{"formula": "KAu₃S₂", "sg": "P3̄m1", "case": "element: K", "xc": "a learned potential, harmonic, at constant volume, on a structure that the potential relaxed and DFT didn't", "harmonic phonon heat capacity at 298 K calculated with a machine-learned potential [J/(mol K)]": 140.4}
{"formula": "InAlPSb", "sg": "P3m1", "xc": "PET-OMAD-S (machine-learned potential)", "third-law entropy at 298.15 K [J/(mol K)]": 133.80}
{"formula": "TlSbTe₂", "sg": "P1̄", "xc": "a learned potential, harmonic, on a structure that the potential relaxed and DFT didn't", "upper-to-lower edge frequency ratio of the lowest phonon band gap (machine-learning potential, 1 if no gap)": 1.15, "zero-point energy from a machine-learned potential [meV/atom]": 14.6, "harmonic lattice entropy at 298 K from ML force field phonons [J/(mol K)]": 214.0}
{"formula": "hexagonal close-packed Y", "xc": "PBEsol", "softest optical mode frequency at q = 0 (negative if unstable) [cm-1]": 89.75, "mean linear thermal expansivity at 300 K [ppm/°C]": 7.269, "Gruneisen gamma at 300 K": 0.677, "isobaric heat capacity at 300 K [J/(mol K)]": 25.75, "third-law entropy at 298.15 K [J/(mol K)]": 44.47, "measured": "linear thermal expansion coefficient 10.6 10⁻⁶/K (polycrystal, 295 K, CRC Handbook value), Grüneisen parameter 1 (295 K, from tabulated expansion), heat capacity 26.43 J/(mol K) (293 K), standard entropy 44.4 J/(mol K) (298.15 K, evaluated compilation)"}
{"formula": "monoclinic NiP₂", "sg": "C2/c", "xc": "r2SCAN, quasi-harmonic to first order, at constant pressure, with the electrons' part, if any", "CP (r²SCAN, T = 300 K) [J/(mol K)]": 62.1, "measured": "NiP2 (cubic pyrite type, Pa-3): heat capacity 66.96 J/(mol K) (ceramic, 303.64 K, calorimetry with 4He cooling)"}
{"formula": "Y₄AsP₃", "sg": "Pm3̄m", "xc": "PBEsol", "mean linear thermal expansivity at 300 K [ppm/°C]": 9.200, "Gruneisen gamma at 300 K": 1.443, "isobaric heat capacity at 300 K [J/(mol K)]": 186.16, "third-law entropy at 298.15 K [J/(mol K)]": 231.60}
{"formula": "Ba₄TeS₃", "sg": "Pm3̄m", "xc": "PET-OMAD-S (machine-learned potential)", "mean linear thermal expansivity at 300 K [ppm/°C]": 15.76, "Gruneisen gamma at 300 K": 1.635, "isobaric heat capacity at 300 K [J/(mol K)]": 199.04, "third-law entropy at 298.15 K [J/(mol K)]": 355.28}
{"formula": "Hf₅Ge₃Si", "sg": "P6₃/mcm", "xc": "a learned potential, harmonic, on a structure that the potential relaxed and DFT didn't", "upper-to-lower edge frequency ratio of the lowest phonon band gap (machine-learning potential, 1 if no gap)": 1.46, "zero-point energy from a machine-learned potential [meV/atom]": 30.9, "harmonic lattice entropy at 298 K from ML force field phonons [J/(mol K)]": 308.7}
{"formula": "CdMgTe2", "sg": "P3m1", "xc": "PBEsol", "softest optical mode frequency at q = 0 (negative if unstable) [cm-1]": 31.21, "mean linear thermal expansivity at 300 K [ppm/°C]": 3.603, "linear thermal expansivity normal to the c-axis at 300 K [ppm/°C]": 4.357, "CTE ∥ c at 300 K [ppm/°C]": 2.093, "Gruneisen gamma at 300 K": 0.356, "isobaric heat capacity at 300 K [J/(mol K)]": 95.80}
{"formula": "rosiaite-type MnSb₂O₆", "xc": "harmonic phonons (r2SCAN+U, with PBE+U's Born charges)", "average phonon frequency (r2SCAN+U) [cm-1]": 386, "maximum phonon frequency ω_max calculated with r²SCAN+U [cm-1]": 690, "r2SCAN+U ZPE [meV/atom]": 71.8, "harmonic isochoric heat capacity at 298 K from r2SCAN with a Hubbard U correction [J/(mol K)]": 164.7}
{"formula": "GdCo₃B₂", "sg": "P6/mmm", "xc": "a learned potential, quasi-harmonic to first order, at constant pressure, on a structure that the potential relaxed and DFT didn't", "heat capacity at constant pressure at 300 K by a learned potential [J/(mol K)]": 126.6}
{"formula": "defect chalcopyrite HgAl₂Se₄", "sg": "I4̄", "xc": "PET-OMAD-S (machine-learned potential)", "softest optical mode frequency at q = 0 (negative if unstable) [cm-1]": 47.75, "mean linear thermal expansivity at 300 K [ppm/°C]": 9.130, "Gruneisen gamma at 300 K": 0.640, "isobaric heat capacity at 300 K [J/(mol K)]": 161.98, "third-law entropy at 298.15 K [J/(mol K)]": 257.11}
{"formula": "LuAuGe", "sg": "P6₃mc", "xc": "PBEsol with the coupling to phonons", "Sommerfeld constant γ [mJ/(mol K²)]": 1.16, "measured": "Sommerfeld coefficient 0.741 mJ/(mol K²) (from the low-temperature heat capacity, on a single crystal)"}
{"formula": "rock-salt LiBr", "sg": "Fm3̄m", "xc": "PBEsol", "mean linear thermal expansivity at 300 K [ppm/°C]": 43.44, "Gruneisen gamma at 300 K": 1.916, "isobaric heat capacity at 300 K [J/(mol K)]": 50.62, "third-law entropy at 298.15 K [J/(mol K)]": 71.88, "measured": "linear thermal expansion coefficient 48.9 10⁻⁶/K (NaCl structure, 300 K, dilatometer), Grüneisen parameter 1.7 (298 K, thermal expansion), heat capacity 48.9 J/(mol K) (300 K), standard entropy 74.27 J/(mol K) (298.15 K)"}
{"formula": "Hf₂Cd", "sg": "I4/mmm", "xc": "PET-OMAD-S (machine-learned potential)", "third-law entropy at 298.15 K [J/(mol K)]": 131.55}
{"formula": "ThTi₂N₄", "sg": "R3̄m", "xc": "PET-MAD, harmonic, at constant volume, on a structure that the potential relaxed and DFT didn't", "harmonic phonon heat capacity at 298 K calculated with a machine-learned potential [J/(mol K)]": 131.6}
{"formula": "KLaO₂", "sg": "R3̄m", "xc": "PBEsol, harmonic", "PBEsol first phonon gap edge ratio (upper/lower, 1 if gapless)": 1, "PBEsol zero-point energy [meV/atom]": 39.6, "harmonic lattice entropy at 298 K from PBEsol phonons [J/(mol K)]": 116.8}
{"formula": "Ag₃BiS₃", "sg": "P1̄", "xc": "PET-MAD, harmonic, at constant volume, on a structure that the potential relaxed and DFT didn't", "harmonic phonon heat capacity at 298 K calculated with a machine-learned potential [J/(mol K)]": 166.6}
{"formula": "ScInN₂", "sg": "R3̄m", "xc": "PET-OMAD-S (machine-learned potential)", "third-law entropy at 298.15 K [J/(mol K)]": 80.24}
{"formula": "stishovite (SiO₂)", "sg": "P4₂/mnm", "case": "at 4 GPa", "xc": "PBEsol", "third-law entropy at 298.15 K [J/(mol K)]": 24.771, "measured": "SiO2 (stishovite, P42/mnm) at ambient pressure: standard entropy 6.13 cal/(mol K) (298 K)"}
{"formula": "BaAlGe", "sg": "P63/mmc", "xc": "PET-MAD, harmonic (on a structure that the potential relaxed and DFT didn't)", "upper-to-lower edge frequency ratio of the lowest phonon band gap (machine-learning potential, 1 if no gap)": 1.63, "zero-point energy from a machine-learned potential [meV/atom]": 27.4, "harmonic lattice entropy at 298 K from ML force field phonons [J/(mol K)]": 117.0, "harmonic phonon heat capacity at 298 K calculated with a machine-learned potential [J/(mol K)]": 70.8}
{"formula": "TmTl", "sg": "Pm3̄m", "xc": "PBEsol, quasi-harmonic to first order, at constant pressure", "PBEsol specific heat at constant pressure at 300 K [J/(mol K)]": 52.0}
{"formula": "Li3LaBi2", "sg": "P-3m1", "xc": "r2SCAN, harmonic", "vib. entropy (298 K, r2SCAN) [J/(mol K)]": 215.4, "softest cell-doubling zone-boundary phonon in r2SCAN (imaginary frequencies given as negative) [cm-1]": 34, "ω_max(Γ) (r2SCAN, no LO-TO splitting) [cm-1]": 348, "average phonon frequency (r2SCAN) [cm-1]": 176, "zero-point energy (r2SCAN) [meV/atom]": 32.7, "largest imaginary phonon frequency (r2SCAN, given as negative, 0 if none) [cm-1]": 0}
{"formula": "LiN", "sg": "P4/mbm", "xc": "PBEsol, harmonic", "PBEsol first phonon gap edge ratio (upper/lower, 1 if gapless)": 2.24, "PBEsol zero-point energy [meV/atom]": 84.3, "harmonic lattice entropy at 298 K from PBEsol phonons [J/(mol K)]": 28.8, "isochoric heat capacity at T = 298 K from harmonic lattice dynamics (DFT-PBEsol) [J/(mol K)]": 35.2}
{"formula": "MgAl₂S₄", "sg": "Pc", "xc": "PET-MAD, harmonic, at constant volume, on a structure that the potential relaxed and DFT didn't", "harmonic phonon heat capacity at 298 K calculated with a machine-learned potential [J/(mol K)]": 147.7}
{"formula": "PdH", "sg": "F4̄3m", "xc": "a learned potential, harmonic, at constant volume, on a structure that the potential relaxed and DFT didn't", "harmonic phonon heat capacity at 298 K calculated with a machine-learned potential [J/(mol K)]": 29.2}
{"formula": "Na₂LiSn", "sg": "F4̄3m", "xc": "r2SCAN, harmonic", "edge wavenumber ratio ν_high/ν_low for the first gap in the r2SCAN lattice vibration spectrum (1 in the absence of a gap)": 1.24, "zero-point energy (r2SCAN) [meV/atom]": 26.6, "vib. entropy (298 K, r2SCAN) [J/(mol K)]": 154.4}
{"formula": "TaRuGe", "sg": "Pnma", "case": "element: Ge", "xc": "PBEsol, harmonic, at constant volume", "isochoric heat capacity at T = 298 K from harmonic lattice dynamics (DFT-PBEsol) [J/(mol K)]": 69.9}
{"formula": "Ru₂Al₃", "sg": "I4/mmm", "xc": "PET-OMAD-S (machine-learned potential)", "softest optical mode frequency at q = 0 (negative if unstable) [cm-1]": 143.1, "mean linear thermal expansivity at 300 K [ppm/°C]": 8.827, "Gruneisen gamma at 300 K": 1.748, "isobaric heat capacity at 300 K [J/(mol K)]": 110.70, "third-law entropy at 298.15 K [J/(mol K)]": 116.40}
{"formula": "half-Heusler YPdBi", "sg": "F4̄3m", "xc": "PBEsol", "softest optical mode frequency at q = 0 (negative if unstable) [cm-1]": 130.7, "mean linear thermal expansivity at 300 K [ppm/°C]": 10.86, "Gruneisen gamma at 300 K": 1.753, "isobaric heat capacity at 300 K [J/(mol K)]": 73.83, "third-law entropy at 298.15 K [J/(mol K)]": 121.53}
{"formula": "ScBO₃", "sg": "R3̄c", "xc": "a learned potential, harmonic, on a structure that the potential relaxed and DFT didn't", "upper-to-lower edge frequency ratio of the lowest phonon band gap (machine-learning potential, 1 if no gap)": 1.15, "zero-point energy from a machine-learned potential [meV/atom]": 102.3, "harmonic lattice entropy at 298 K from ML force field phonons [J/(mol K)]": 64.0}
{"formula": "YGeB", "sg": "I4₁md", "xc": "a learned potential, quasi-harmonic to first order, at constant pressure, on a structure that the potential relaxed and DFT didn't", "heat capacity at constant pressure at 300 K by a learned potential [J/(mol K)]": 65.1}